Calculated properties

r2SCAN+D3(BJ) run on C32H34N2O2S2 [P-1], at 4.5 GPa finished: volume = 7.4 Å³/atom; vs observed: C32H34N2O2S2 (P-1) at ambient pressure: volume = 9.44 Å³/atom (173 K, diffraction)
r2SCAN run on Sr3LaTiNb3O12 [R-3m], (11-20) surface plane finished: surface energy = 1.36 J/m2
r2SCAN run on V5Mo4 [I4/mmm], (110) surface, 12.9 Å film finished: surface energy = 2.85 J/m2
r2SCAN+rVV10 run on CuZn2F8 [P-1] finished: energy above hull = 114 meV/atom, cohesive energy = 3.27 eV/atom, density = 4.60 g/cm³
r2SCAN run on La3Zn8 [Immm] (remark: metallic, and in good metals electrons carry most of the heat) finished: bulk over shear modulus = 2.59, longitudinal sound speed = 3.89 km/s, transverse sound speed = 1.96 km/s, mean sound speed = 2.20 km/s, Debye temperature = 235 K, minimum lattice thermal conductivity = 0.56 W/(m K)
r2SCAN with HSE06 band edges run on La3AlO6 [Cmc2_1], F_O, 8b site (0.16, 0.01, 0.27), under growth conditions most favorable to the defect (remark: further charges may be stable) finished: formation energy with Fermi level in mid gap = -0.82 eV
PBEsol run on ScAlSi [I4/mmm], at the lattice parameters of ScAlGe finished: density of states within about 0.2 eV of the Fermi level = 0.437 states/eV per atom, Drude plasma energy (mean over directions) = 4.225 eV, Drude plasma energy (in the basal plane) = 4.284 eV, Drude plasma energy (along c) = 4.105 eV, resistivity times mean free path, ρλ (mean over directions) = 14.43 10⁻¹⁶ Ω m², resistivity times mean free path, ρλ (in the basal plane) = 14.47 10⁻¹⁶ Ω m²
r2SCAN+U run on ferrous pyrophosphate (Fe2P2O7) [C2/m] finished: volume = 18.1 Å³/atom; vs observed: Fe2P2O7 (P21/c): volume = 10.37 Å³/atom (296 K, diffraction)
r2SCAN+D3(BJ)-ATM run on SrCaBi2O6 [R3] finished: mean electronic relative permittivity = 4.582, long-wavelength refractive index (mean over directions) = 2.141, birefringence (extraordinary less ordinary index) = 0.021
r2SCAN run on Pd3Ge [Immm] finished: elastic constant (C11) = 170 GPa, elastic constant (C12) = 138 GPa, elastic constant (C13) = 168 GPa, elastic constant (C22) = 258 GPa, elastic constant (C23) = 101 GPa, elastic constant (C33) = 205 GPa
PBEsol run on TaAgGa [P4/nmm] finished: elastic constant C33 = 175.4 GPa, elastic constant C44 = 38.48 GPa, Drude plasma energy (mean over directions) = 4.359 eV, Drude plasma energy (in the basal plane) = 5.103 eV, Drude plasma energy (along c) = 2.218 eV, resistivity times mean free path, ρλ (mean over directions) = 13.20 10⁻¹⁶ Ω m²
HSE06 run on TaCr2 [Fd-3m] finished: lowest optical phonon at the zone centre (negative if imaginary) = 153.1 cm⁻¹
r2SCAN+rVV10 run on K3IBr2 [P-3m1] finished: formation energy = -1.88 eV/atom
r2SCAN+rVV10 run on CrMoS4 [P-6m2], evaluated at temperature T = 600 K finished: cubic forces at classical thermal displacements percent of harmonic = 17, four phonon percent of heat carrying phonons scattering = 6, tunnelling percent of conductivity = 0.00
r2SCAN + spin-orbit coupling run on CdSiAsP [Cc], p-type transport finished: Seebeck coefficient at 300 K (doping 1e+18 per cm³) = 376 μV/K, Seebeck coefficient at 300 K (doping 1e+19 per cm³) = 201 μV/K, Seebeck coefficient at 300 K (doping 1e+20 per cm³) = 108 μV/K, Seebeck coefficient at 300 K (doping 1e+21 per cm³) = 76 μV/K
vdW-DF3-opt2 run on RbAgTe [P-6m2] finished: calculated smallest direct gap = 0.440 eV